Calculated properties

With PBEsol, harmonic, we obtain for Hg2UO4 in R-3m a lowest Γ-point optical phonon frequency (PBEsol, negative if imaginary) of 21 cm⁻¹, a highest Γ-point phonon frequency without LO-TO splitting (PBEsol) of 614 cm⁻¹, a PBEsol-calculated frequency of the lowest-lying cell-doubling phonon (negative for an unstable mode) of -90 cm⁻¹, a largest imaginary phonon frequency from PBEsol (shown as negative, 0 if none) of -105 cm⁻¹ and an upper edge of the PBEsol phonon spectrum of 675 cm⁻¹.
Calculations on tetragonal Hf2TiSb in I-42m with r2SCAN yield an atomic volume of 21 A^3/atom.
Calculations on tetragonal potassium tetrabromoplatinate(II) (K2PtBr4) in P4/mmm (+2% (001) biaxial strain) with HSE06@PBE yield a computed smallest direct gap of 2.777 eV.
With PET-MAD-S 1.6 (machine-learned potential), we obtain for Sc3YN in Pm-3m a lowest Γ-point phonon frequency excluding acoustic modes (imaginary reported as negative) of 155.5 cm⁻¹.
With r2SCAN+U, we obtain for monoclinic CsCoMn2O6 in C2/m a magnetic moment of 0.6 Bohr magnetons per atom.
With r2SCAN, we obtain for rock-salt indium nitride in Fm-3m an atomic volume of 13 A^3/atom. In the lab, InN (P63mc) shows a volume of 15.39 Å³/atom (diffraction).
With r2SCAN+rVV10, we obtain for trigonal Mg5Cd3Ta4O18 in P3 an atomic volume of 12 A^3/atom.
Calculations on trigonal Ba3Zr2TeO9 in P-3m1 with a learned potential, harmonic, on a structure that the potential relaxed and DFT didn't yield a lowest zone-center optical phonon frequency (MLIP, imaginary shown as negative) of -132 cm⁻¹, a MLIP highest zone-center phonon frequency without the non-analytical correction of 780 cm⁻¹, a lowest cell-doubling zone-boundary phonon frequency (MLIP, imaginary modes shown as negative) of -168 cm⁻¹, a MLIP minimum phonon frequency ω_min (negative if imaginary, otherwise 0) of -174 cm⁻¹ and a maximum phonon frequency (machine-learning potential) of 792 cm⁻¹.
Calculations on monoclinic ordered NiGe0.5Si0.5 (100) in P2_1 (4.6 Å thick film) with PBEsol yield a surface energy per unit area of 0.9 J/m^2.
Calculations on tetragonal ordered W0.5Mo0.5O3 in P4cc (uniaxial strain ∥ [001]: -0.75%) with PBEsol (remark: doubtful) yield a CBM effective mass of 0.24 m0.
Calculations on orthorhombic Al2Ti in Immm with rVV10 yield a near-Fermi-level density of states (DOS, window half-width ≈ 0.2 eV) of 0.987 states/eV per atom and a mean magnitude of the group velocity on the Fermi surface of 3.187 10⁵ m/s.
With PBE, we obtain for monoclinic Al6PAs3Sb2 in Cm (remark: doubtful) a hole eff. mass (directional harmonic avg.) of 0.355 m0.
Calculations on rhombohedral GaBAs2 in R3m with PBEsol (remark: doubtful: the gap is so narrow that the bands may be inverted) yield a hole eff. mass (directional harmonic avg.) of 0.149 m0.
With HSE06, we obtain for tetragonal AcVO4 in I4_1/amd a computed E_gap of 4.7 eV.
Calculations on Cd substituting for Bi in YBi2O4Cl in P4/mmm (25% Cd) with TASK (remark: doubtful) yield a total spin moment per cell of 1 Bohr magnetons.
With r2SCAN+rVV10, we obtain for ilmenite-type zinc metatitanate in R-3 a crystal density of 5.24 g/cc, a formation energy with respect to competing phases of -4 meV atom⁻¹ and a cohesion energy of 5.74 eV per atom. Measurements on it find a density of 5.12 g/cm³ (298 K).
Calculations on cubic TaV in Pm-3m with PBEsol yield a crystal density of 12.54 g/cc, a ⟨d_NN⟩ of 2.712 angstrom, an average nearest-neighbor distance around V (CN = 8) of 2.712 angstrom and an average nearest-neighbor distance around Ta (CN = 8) of 2.712 angstrom.
With r2SCAN+U+rVV10 fit to orders, Monte Carlo, we obtain for RbMnFeCl6 in Pmmm a T_N from exchange constants fitted to spin-configuration energies of 429 K.
With r2SCAN, we obtain for rhombohedral CaAuCl in R-3m a formation energy of -1.6 eV per atom.
With PBEsol+DMFT at 600 K, paramagnetic, we obtain for post-perovskite manganese(III) oxide in Cmcm (double counting: following, kelvin: 600) a PM-phase electronic gap within DMFT of 2.5 eV, a largest dynamically screened local magnetic moment along a single axis in the paramagnetic phase (DMFT) of 4.8 Bohr magnetons and a largest DMFT instantaneous on-site magnetic moment (z component) of 4.82 Bohr magnetons. Measurements on Mn2O3 (ζ, perovskite, P-1) find a band gap of 0.45 eV (direct).
With r2SCAN, we obtain for Na3Mn2SbO6 in C2/m a max. atomic moment of 4.21 Bohr magnetons, a net magnetization of 0.00 T and an energy by which FM order is favored over the best competing order of -29 meV per magnetic atom.
With MACE-MPA-0+D3(BJ) (machine-learned potential), we obtain for orthorhombic In5PAs2Sb2 in Imm2 a lowest Γ-point phonon frequency excluding acoustic modes (imaginary reported as negative) of 36.00 cm⁻¹.
Calculations on orthorhombic YRe2SiC in Cmcm with r2SCAN yield a crystal density of 10.75 g/cc, a formation energy with respect to competing phases of -29 meV atom⁻¹, a cohesion energy of 6.84 eV per atom and a DOS at E_F of 0.43 per eV per atom.
With r2SCAN, we obtain for BaSrCd4 in Imm2 a formation energy of -0.4 eV per atom.
With GW (G₀W₀@PBE), we obtain for cubic gallium arsenide (strained +1.5% in shear between [110] and [001]) a computed smallest direct gap of 1.146 eV. When unstrained GaAs (sphalerite, F-43m) is measured, the band gap is 1.43 eV (at Γ).
With r2SCAN, we obtain for triclinic MgTa3O5 in P-1 a modulus of elasticity in shear of 97 GPa and a Young's modulus of 242 GPa.
Calculations on hexagonal Mg2Cu in P6_222 with r2SCAN yield a crystal density of 3.50 g/cc, a formation energy with respect to competing phases of -32 meV atom⁻¹, a cohesion energy of 2.53 eV per atom and a DOS at E_F of 0.32 per eV per atom.
With r2SCAN, we obtain for AlB2-type MgB2 in P6/mmm (at 5 GPa) a lowest Γ-point phonon frequency excluding acoustic modes (imaginary reported as negative) of 360.2 cm⁻¹, a basal-plane ρ_e-ph at 300 K of 5.783 micro-ohm cm, a phonon-limited resistivity along the c axis at 300 K of 5.521 micro-ohm cm, an EPC constant λ of 0.633 and an electron mean free path at 300 K of 20.55 nm. As measured, MgB2 (AlB2 type, P6/mmm) at ambient pressure has a resistivity of 10 μΩ cm (300 K, clean sample). As measured, MgB2 (P6/mmm) at ambient pressure has a resistivity of 14.4 μΩ cm (polycrystal, 300 K, fully dense, minor MgO, four-probe) and an electron–phonon coupling constant of 0.9 (by McMillan's formula, from measured Tc and average phonon energy, mu* = 0.1 assumed).
Calculations on cubic indium phosphide in F-43m (uniaxial strain ∥ [001]: -2.25%) with PBEsol (remark: without LO-TO splitting) yield a highest phonon wavenumber at q = 0 (without LO–TO splitting) of 299 cm⁻¹. When unstrained InP (zinc blende (B3), F-43m) is measured, the highest zone-centre phonon is 306.9 cm⁻¹ (confocal micro-Raman).
With PBEsol, we obtain for bcc vanadium (+1.5% (110) biaxial strain) an atomic volume of 13 A^3/atom. When unstrained V (Im-3m) is measured, the volume is 13.82 Å³/atom (diffraction).
Calculations on tetragonal Ti2HfCN2 in I4mm with SevenNet-l3i5 (machine-learned potential) (remark: without LO-TO splitting) yield a highest phonon wavenumber at q = 0 (without LO–TO splitting) of 657 cm⁻¹.
With PET-OMat-S (machine-learned potential), we obtain for hexagonal boron phosphide (BP) in P6_3/mmc a total energy per atom referenced to the zinc-blende (B3) structure of 1236 meV atom⁻¹.